Compound & Space group & System & lab value & Method & Remark & Result \\
\hline
WSeS & P-6m2 & (0001) surface, ending in Se over W, from the bulk band edges & - & HSE06 & - & surface ionization energy 5.3 eV \\
ordered Si0.1Ge0.9 & I-4m2 & uniaxial strain ε = -0.8% along [110] & - & GFN1-xTB (tight binding) & - & energy relative to the unstrained cell 0.332 meV/atom; uniaxial stress, positive in tension -0.564 GPa \\
BaAc2NpN5 & Immm & - & - & r2SCAN shifted to the HSE06 gap & - & refractive index at 589 nm (along a) 3.38; refractive index at 589 nm (along b) 3.46; refractive index at 589 nm (along c) 3.32 \\
ordered CdTe0.2S0.8 & R3m & holes in the valence band & - & r2SCAN+SOC & The undoped crystal's own electrons and holes change the coefficient by 10 μV/K or more up to 10¹⁹ per cm³ at 300 K, up to 10¹⁹ at 600 K and up to 10²⁰ at 900 K, and the second set's often at heavier doping and lower temperature too. Those values, of which some even have their sign reversed, hang on the gap, and on giving electrons and holes the same relaxation time. r2SCAN can close a real gap. HSE06 gives these bands a gap of 0.31 eV & Seebeck coefficient at 900 K (doping 1e+18 per cm³) -55 μV/K; Seebeck coefficient at 900 K (doping 1e+19 per cm³) -20 μV/K; Seebeck coefficient at 900 K (doping 1e+20 per cm³) 94 μV/K \\
NaAgMnBr6 & P312 & - & - & r2SCAN+U+rVV10 & - & formation energy -0.8 eV/atom \\
Ba2PuAmO6 & Fm-3m & - & - & r2SCAN & - & energy above hull 42 meV/atom; cohesive energy 5.83 eV/atom; density 8.40 g/cm³; formation energy with spin-orbit coupling -3.227 eV/atom \\
TaS2 & P63/mmc & (0001) surface & TaS2 (P63/mmc): work function = 5.6 eV & r2SCAN & - & work function 6.0 eV \\
nickel(III) phosphate & Pna2_1 & - & - & r2SCAN+U & - & field gradient Vzz (Ni) 2.74 ×10²¹ V/m²; field gradient's asymmetry (Ni) 0.95; quadrupole coupling size (Ni) 10.7 MHz; highest NQR line (Ni) 6.13 MHz; field gradient Vzz (P) -0.28 ×10²¹ V/m²; field gradient's asymmetry (P) 0.81 \\
LaYIr2P2O2 & P4mm & - & - & HSE06 & - & calculated band gap 0.0 eV \\
BaAl2GeS6 & P1 & - & - & HSE06 & - & volume 24 Å³/atom \\
SrCa2Se3 & P-3m1 & strontium-site vacancy (VSr), in the growth limit that most favours this defect & - & r2SCAN+rVV10 with HSE06 band edges & - & formation energy with Fermi level in mid gap 0.78 eV \\
Cu2ZnGeSe2S2 & Pmn2_1 & aluminum atom occupying a germanium lattice site (AlGe), in the growth limit that most favours this defect & - & r2SCAN with HSE06 band edges & - & formation energy with Fermi level in mid gap 0.36 eV \\
CuGeAsS & R3m & - & - & PBEsol & - & density of states within about 0.4 eV of the Fermi level 0.117 states/eV per atom \\
alpha-chromium sesquioxide & - & - & C33 = 362 GPa (eskolaite, 298 K), C44 = 159 GPa (single crystal) & PBE+U & - & elastic constant C33 313 GPa; elastic constant C44 140 GPa; elastic constant C66 98.9 GPa \\
C16H18O3 & P21 & - & - & r2SCAN+rVV10 & - & elastic constant (C46) -1.2 GPa \\
cubic dipraseodymium trioxide & - & 600 K & - & r2SCAN & - & median free path (heat carriers) 64 nm; median speed (heat carriers) 2.7 km/s; median lifetime (heat carriers) 18 ps \\
CaAu2Ga2 & P4/nmm & - & - & r2SCAN & - & states at the Fermi level per eV per atom of its element (Ca 3d) 0.38; states at the Fermi level per eV per atom of its element (Au 5d) 0.095; states at the Fermi level per eV per atom of its element (Ga 4s) 0.044; states at the Fermi level per eV per atom of its element (Ga 4p) 0.48 \\
RhNb31N32 & Pm-3m & - & - & r2SCAN & - & formation energy -1.1 eV/atom \\
AgIn5Te8 & P-42m & holes in the valence band & - & r2SCAN+SOC & The undoped crystal's own electrons and holes change the coefficient by 10 μV/K or more up to 10¹⁸ per cm³ at 600 K and up to 10¹⁹ at 900 K, and the second set's often at heavier doping and lower temperature too. Those values, of which some even have their sign reversed, hang on the gap, and on giving electrons and holes the same relaxation time. r2SCAN usually makes a gap too narrow. HSE06 gives these bands a gap of 0.90 eV & Seebeck coefficient at 600 K (doping 1e+18 per cm³) 607 μV/K; Seebeck coefficient at 600 K (doping 1e+19 per cm³) 437 μV/K; Seebeck coefficient at 600 K (doping 1e+20 per cm³) 268 μV/K; Seebeck coefficient at 600 K (doping 1e+21 per cm³) 110 μV/K \\
HfTaNb2 & P4/mmm & - & - & r2SCAN & - & reflectance (450 nm) 44 %; reflectance (550 nm) 46 %; reflectance (633 nm) 66 %; reflectance (650 nm) 68 % \\
Sc2ZrSi2 & P4/mbm & - & - & r2SCAN & - & net magnetic moment 0.0 μB/atom \\
ZnCrF5(110) surface & C2/c & - & - & r2SCAN+U & - & surface energy 0.5 J/m2 \\
single-layer GaTe supported on Re (0001) & - & - & - & r2SCAN+rVV10 with HSE06 band edges & this method failed a lab check: a barrier's change between two contacts, against spectra & electron barrier 0.519 eV; hole barrier 1.60 eV \\
HgZnSn2P4 & I-42m & temperature: 300 & - & Boltzmann equation in PET-MAD, on a structure that the potential relaxed and DFT didn't & - & share of the lattice thermal conductivity that is tunnelling between modes at 300 K by the Boltzmann equation in a learned potential 0.64 %; share of the heat-carrying phonons' scattering that is by four-phonon collisions at 300 K by the Boltzmann equation in a learned potential 17.9 %; free path beyond which half of the heat is carried at 300 K by the Boltzmann equation in a learned potential 83.8 nm; lattice thermal conductivity along a at 300 K by the Boltzmann equation in a learned potential 10.63 W/(m K); lattice thermal conductivity along b at 300 K by the Boltzmann equation in a learned potential 10.63 W/(m K); lattice thermal conductivity along c at 300 K by the Boltzmann equation in a learned potential 7.65 W/(m K) \\